Calculated properties

PET-MAD-S 1.6 (machine-learned potential) gives LiF (lithium fluoride) (Fm$\bar{3}$m) (uniaxially strained by +2% along [001]) a mean atomic volume of 8.1 Å³/atom. Measurements on unstrained LiF (Fm-3m) find a volume of 8.17 Å³/atom (diffraction).